r2SCAN meta-GGA run on MgIn₂S₄ (magnesium indium sulfide) in I4̄, tetragonal finished: largest principal effective mass of holes = 1.60 m_0, energy separation between the highest and second-highest valence bands at the VBM k-point = 0.00 eV, smallest vertical gap to the next band up among states near the conduction band edge = 1.36 eV, smallest energy separation to the next band among states near the valence band maximum = 0.00 eV
HSE06 hybrid DFT run on BaCdO₂ in Pnma, orthorhombic finished: heat of formation = -1.84 eV per atom
GGA-PBE run on Cs₂LiAgCl₄ in P4mm, tetragonal finished: heat of formation = -1.60 eV per atom
r2SCAN meta-GGA run on MnCoNiAs in P4/nmm, tetragonal finished: net magnetization = 1.42 μB/atom
r2SCAN+U run on ErCrO3 in Pnma (remark: 4f moments left out) finished: net magnetization = 0.00 μB/atom
r2SCAN meta-GGA run on Nb₂Si₂C₃ in I4/mmm, tetragonal finished: K0 = 208 GPa
r2SCAN meta-GGA run on EuNbB4 in Cmmm finished: net magnetization = 0.00 μB/atom
GGA-PBEsol run on CaPtN in P4/mmm, wavelength: 633, thickness: 10 finished: smallest principal value of ħω_p = 1.99 eV, intermediate-to-maximum principal plasma frequency ratio = 0.21, optical transmission window width above the lowest-energy plasmon = 0.00 eV, reflectance at 633 nm = 55 %, −ε′/ε″ (633 nm) = 0.00, lightness index L* = 80
PW91 run on InAuPdSb in P3m1, trigonal finished: mean density of states in a window of roughly ±0.2 eV centred on EF = 0.364 states/eV per atom, average Fermi velocity = 8.243 10⁵ m/s
r2SCAN+rVV10 run on Ba3ThSe7 in Imm2 finished: crystal density = 5.73 g/cm3, decomposition energy ΔEd (compound minus competing phases) = -8 meV atom⁻¹, cohesive energy per atom = 4.82 eV per atom
r2SCAN meta-GGA run on HfSnO₄(110) surface in I4₁md, tetragonal, 9.6 Å film finished: VBM depth below vacuum = 8.16 eV
GGA-PBEsol run on InScN2 in P-4m2, -0.5% biaxial strain in the (001) plane finished: total (electronic + ionic) dielectric constant = 12.2
r2SCAN meta-GGA run on Li₅Sb in P6/mmm, hexagonal finished: net magnetization = 0.00 μB/atom
GGA-PBE run on NbSiAs in P4/nmm, tetragonal, at 4 GPa finished: mean density of states in a window of roughly ±0.2 eV centred on EF = 0.199 states/eV per atom
GGA-PBEsol run on CsCl-type IrAl (remark: doubtful) finished: mean density of states in a window of roughly ±0.2 eV centred on EF = 0.266 states/eV per atom
GGA-PBEsol run on HgZn₂S₃ in P3m1, trigonal finished: lowest optical phonon frequency at Γ (imaginary shown as negative) = 31.48 1/cm
r2SCAN meta-GGA run on LiIrSn in Cmcm, orthorhombic finished: V/N = 18.0 Å^3/atom
r2SCAN meta-GGA run on LiCaCd in Imma, orthorhombic finished: solar-weighted absorptance of a planar surface = 21 %, −ε′/ε″ (633 nm) = 1.73, reflectance at 633 nm = 77 %, visible light transmittance of a film 10 nm thick = 51 %, reflectance difference between polarizations at 633 nm = 16 points, intermediate-to-maximum principal plasma frequency ratio = 0.72
GGA-PBEsol run on alpha-molybdenum diboride finished: a-axis lattice constant = 3.018 Å, c = 3.275 Å, crystal density = 7.558 g/cm3, mean nearest-neighbour distance = 1.959 Å, mean bond length at the Mo site for 12-fold coordination = 2.391 Å; vs experiment: a = 3.06 Å (AlB2 (C32) type, boron-deficient, near 70 at.% B, X-ray diffraction), density = 7780 kg/m³ (AlB2 type)
GGA-PBEsol run on L12 Pt₃Zn, +3% uniaxial strain along [001], other dimensions held (remark: doubtful) finished: average Fermi velocity = 3.911 10⁵ m/s
r2SCAN+D4 run on ScZr₂O₅Br in P2₁/c, monoclinic finished: total (electronic + ionic) dielectric constant = 18.9
LDA (VWN) run on thallium indium disulfide-III in P6₃/mmc, hexagonal (remark: doubtful: it includes the strain energy of another functional's geometry) finished: relative energy vs. the R3̄m polymorph = -2.71 meV atom⁻¹
PBE+D3(BJ) run on TaWS2Se2 in P-6m2, neutral Se vacancy, 24-atom cell, from the pure elements finished: formation enthalpy = 2.54 eV
GW (G0W0 from PBE) run on Al₂S₃ (aluminum sulfide) in R3, rhombohedral finished: calculated electronic band gap = 3.35 eV; vs experiment: Al2S3 (P61): band gap = 4.1 eV
GGA-PBEsol run on TiTa3Al2C2 in P3m1 finished: K0 = 191 GPa
r2SCAN meta-GGA run on Na₃BO₃ (sodium orthoborate) in Cmcm, orthorhombic finished: V/N = 11.9 Å^3/atom; vs experiment: Na3BO3 (P21/c): volume = 12.18 Å³/atom (diffraction)
r2SCAN+rVV10 run on PdTeIBr in P-1 finished: lowest optical phonon frequency at Γ = 50 1/cm, highest zone-centre vibrational frequency including the LO shift = 211 1/cm, average frequency ω_avg of the polar lattice vibrations = 59 1/cm
r2SCAN meta-GGA run on RbGeF3 in Amm2 finished: net magnetization = 0.00 μB/atom
r2SCAN meta-GGA run on AgTa₃S₆ in P6̄2m, hexagonal finished: optical transmission window width above the lowest-energy plasmon = 0.41 eV, energy width of the hyperbolic regime = 0.28 eV, CIELAB chroma = 3, lightness index L* = 57, a* value = 0.00, CIE b* = -3
r2SCAN meta-GGA run on BaRh2Ge2 in P21/c finished: crystal density = 7.44 g/cm3, decomposition energy ΔEd (compound minus competing phases) = 17 meV atom⁻¹, cohesive energy per atom = 4.94 eV per atom, density of states at the Fermi energy = 0.35 per eV per atom
DFT-LDA run on TiSi₂C₃ in I4̄m2, tetragonal finished: reciprocal of the direction-averaged inverse hole effective mass = 0.708 m_0, Voigt–Reuss–Hill shear modulus = 83.26 GPa, Hill Young's modulus EH = 220.2 GPa, C11 = 418.8 GPa, C12 = 52.43 GPa
RPBE run on Dy3TiBi5 in P63/mcm, compare: mixture (remark: 4f levels left out) finished: RPBE equilibrium volume = 28.50 Å^3/atom, E_form (GGA-RPBE) = -0.567 eV per atom